DFT results

Within LDA, Al2NP (space group R-3m) is found to have a lowest optical phonon at the zone centre (negative if imaginary) of 230.0 cm⁻¹.
Within PBEsol, Y2C (space group R-3m) (uniaxial strain ∥ [0001]: +3%) is found to have a lowest optical phonon at the zone centre (negative if imaginary) of 134.4 cm⁻¹, a resistivity from phonons at 300 K (in the basal plane) of 32.44 μΩ cm, a resistivity from phonons at 300 K (along c) of 107.0 μΩ cm, an electron-phonon coupling constant λ of 0.289 and an electrons' mean free path at 300 K of 5.033 nm. In experiments on unstrained Y2C (R-3m), the resistivity is 446 μΩ cm (293 K) and the resistivity is 217 μΩ cm (polycrystal, 300 K).